Laboratory data

When PuCl3 (Y(OH)3 type, P63/m, 8 atoms per cell) is measured, the unit cell volume is 201.1 Å³, or 25.14 Å³ per atom. When SrIrO3 (orthorhombic perovskite, Pnma, 20 atoms per cell, Pbnm setting) is measured, the unit cell volume is 244.8 Å³, or 12.24 Å³ per atom.